DFT results

r²SCAN shifted to the HSE06 gap predicts that Ag1 Ca1 O4 V1 [P21/m] has a refractive index at 589 nm for light polarized along b of 1.86, a refractive index at 589 nm for light polarized at 18° to a of 1.91 and a n at 589 nm along the indicatrix axis 14° from the crystallographic c axis of 1.96.
r²SCAN predicts that BaSi4O9 [P-6c2] has a bulk elastic modulus of 147 GPa.
r²SCAN+rVV10 shifted to the HSE06 gap gives In1 Sc1 Te3 [Cmc21] a long-wavelength limit of the optical refractive index n_∞ of 3.07, an ε_∞ of 9.45, a 589 nm refractive index of 3.87, a birefringence in the long-wavelength limit of 0.325, an optical birefringence at 589 nm of 0.740 and a direct absorption onset at α = 1 μm⁻¹ of 1.69 eV.
r²SCAN gives NaLi2Np3Se6 [C2/m] an effective density of states for holes at T = 300 K of 8.5e+19 cm^-3, an energy separation to the next valence band of the same spin of 0.04 eV and an energy distance to the opposite-spin VBM of 0.15 eV.
r²SCAN+U predicts that F7 Rb2 W1 [Pmn21] has a magnetic moment at the W site of 0.47 μ_B.
r²SCAN+rVV10 with HSE06 band edges gives monolayer HfS2 on a VS2 electrode (remark: this method failed a lab check: a barrier's change between two contacts, against spectra) a Schottky barrier Φ_n of 0.734 eV and a Schottky barrier Φ_p of 1.319 eV.
r²SCAN gives Pb1 S3 Zr1 [Pnma] a volume of 24.6 Å^3/atom. As measured, it has a volume of 23.63 Å³/atom (diffraction).
r²SCAN+rVV10 predicts that the (001) S1 Se1 Si1 surface [C2/m] (terminated by Se over S, from the bulk band edges) has a surface electron affinity (EA) of 3.48 eV.
GGA-PBEsol predicts that Al1 As1 In2 Sb2 [I-4m2] (+4.5% biaxial strain in the (001) plane) has a frequency of the lowest Γ-point optical mode (negative values denote imaginary frequencies) of 47.98 1/cm, an orientation-averaged phonon thermal conductivity at 300 K of 10.87 W/m-K, a κ_L perpendicular to c at 300 K of 12.42 W/m-K and a Tr(κ_L)/3 at 300 K with zero isotopic mass variance of 10.91 W/m-K.
r²SCAN predicts that Bi1 F6 K1 Mg1 [P-31c] has a V_zz at the K nucleus of -0.022 ×10²¹ V/m², a (V_xx − V_yy)/V_zz at the K site of 0.00, an abs(C_Q) for K of 0.032 MHz, a position of the highest-frequency peak in the potassium NQR spectrum of 0.016 MHz, a V_zz at the Bi nucleus of 17.3 ×10²¹ V/m² and a (V_xx − V_yy)/V_zz at the Bi site of 0.00.
HSE gives MgCdZn2S4 [Cm] a calculated energy gap of 3.07 eV.
vdW-DF3-opt2, Reuss's bound, as under hydrostatic pressure predicts that Al1 B1 O4 Pb1 [Pnma] has a bulk elastic modulus of 76 GPa.
r²SCAN+rVV10 predicts that GeTe(100) [Fm-3m]/MgGeP2(001) [I-42d] has a smallest cross-interface atomic separation of 2.37 Å.
GGA-PBEsol predicts that Ca3 In1 O1 [Pm-3m] (remark: without LO-TO splitting) has a top zone-centre optical mode of 271 1/cm.
r²SCAN gives the (102) Ba4 O10 Zr3 surface [I4/mmm] (terminated by ZrO2 over BaO, BaO, ZrO2 and BaO, from the bulk band edges) a surface electron affinity (EA) of 0.96 eV.
r²SCAN predicts that Cs1 H6 K2 Mn1 [I4/mmm] has an electron mass m* in the basal (ab) plane of 1.1 m_0 and an effective mass of electrons along the crystallographic c axis of 0.85 m_0.
r²SCAN gives Ca2Pt3Zn [R-3m] an EPC constant λ of 0.20, a relative contribution of the three lowest phonon branches to λ of 34 %, a critical temperature for superconductivity of 0.00 K, a T_c^aniso of 0.00 K, an electronic heat capacity coefficient renormalised by electron-phonon coupling of 5.0 mJ/(K² mol of formula units) and a total density of states at E_F (spin up + spin down) of 0.29 per eV per atom.
r²SCAN gives Rb3DyV2O8 [P-3m1] an electron mass m* in the basal (ab) plane of 1.3 m_0 and an effective mass of electrons along the crystallographic c axis of 3.1 m_0.
r²SCAN with HSE06 band edges predicts that Al vacancy in ZnAl10O16 [R3m] (site 3a at 0 0 0.62) has a ZPL energy for electron capture by the -2 charge state of 3.81 eV, a reorganization energy for electron capture by the q = -2 defect of 1.44 eV, a mean phonon energy ħω for electron capture at q = -2 of 83 meV, a lower bound on the Huang–Rhys factor S for electron capture in charge state -2 of 17.4, a classical nonradiative multiphonon (NMP) barrier for electron capture in charge state -2 of 0.97 eV and an E_em (radiative e⁻ capture, initial charge -2) of 2.37 eV.
HSE06 with spin–orbit coupling predicts that the In0.5625Ga0.4375As/In0.375Ga0.625As0.75Sb0.25 heterojunction grown on InP(001) has a conduction-band offset (second layer minus the first layer) of 0.141 eV, a valence-band offset (first layer minus the second layer) of -0.291 eV, a calculated E_g(first layer) of 0.601 eV and a calculated E_g(second layer) of 0.451 eV.
r²SCAN gives Au3 Ba2 In4 Pd1 [P-4m2] an imaginary part of the dielectric constant due to interband transitions at 0.5 eV of 73, an imaginary part of the dielectric constant due to interband transitions at 0.75 eV of 45, an imaginary part of the dielectric constant due to interband transitions at 1 eV of 35, an imaginary part of the dielectric constant due to interband transitions at 1.25 eV of 30, an imaginary part of the dielectric constant due to interband transitions at 1.5 eV of 25 and an imaginary part of the dielectric constant due to interband transitions at 2 eV of 14.
r²SCAN+rVV10 predicts that alpha-As2Te3 [C2/m] has a conduction-band effective mass of 0.19 m_0. In experiments on it, the electron mass is 0.36 m_e (300 K).
r²SCAN predicts that Hf1 Ta1 Zn4 [F-43m] has an imaginary part of the dielectric constant due to interband transitions at 0.5 eV of 72, an imaginary part of the dielectric constant due to interband transitions at 0.75 eV of 50, an imaginary part of the dielectric constant due to interband transitions at 1 eV of 43, an imaginary part of the dielectric constant due to interband transitions at 1.25 eV of 30, an imaginary part of the dielectric constant due to interband transitions at 1.5 eV of 26 and an imaginary part of the dielectric constant due to interband transitions at 2 eV of 17.
r²SCAN predicts that CaCu4Sb2 [R-3m] has a Fermi-level density of states of 0.25 per eV per atom.
HSE gives Cu5 Ni1 Sn2 [Amm2] a density of states N(E) averaged over approximately E_F ± 0.2 eV of 0.270 states/eV per atom.
r²SCAN gives HoNi2Si2 [I4/mmm] an imaginary part of the dielectric constant due to interband transitions at 0.5 eV of 52, an imaginary part of the dielectric constant due to interband transitions at 0.75 eV of 43, an imaginary part of the dielectric constant due to interband transitions at 1 eV of 24, an imaginary part of the dielectric constant due to interband transitions at 1.25 eV of 15, an imaginary part of the dielectric constant due to interband transitions at 1.5 eV of 13 and an imaginary part of the dielectric constant due to interband transitions at 2 eV of 9.5.
HSE gives SrSn2Te3 [P-3m1] an ε_∞ of 14.3, a refractive index n of 3.79, a refractive index anisotropy (Δn) of 0.623, a sub-bandgap reflectance of 0.339 and an electronic polarizability volume of 39.6 Å³ per formula unit.
GW (G0W0 from r²SCAN) predicts that the (001) Pd1 S1 Sn1 surface [P213] (9.2 Å film) has a calculated minimum direct energy gap of 0.969 eV.
HSE gives Al2 C1 S1 [I-42d] a calculated energy gap of 2.53 eV.
r²SCAN gives Y2Au2Sn [P42/mnm] a Fermi-level density of states of 0.33 per eV per atom.
r²SCAN predicts that TiCuZn6 [Amm2] has a bare plasma frequency ω_pl of 3.39 eV, a Fermi-surface rms average of v_F of 4.20 ×10⁵ m/s, a λ × ρ_0 of 20.0 ×10⁻¹⁶ Ω m², a ħω_p,min of 3.09 eV, a max. plasma freq. of 3.64 eV and a best-axis ρλ of 18.0 ×10⁻¹⁶ Ω m².
LDA gives Al1 Be2 Cu1 Te4 [I-42m] a hole effective mass (harmonic mean over directions) of 0.279 m_0.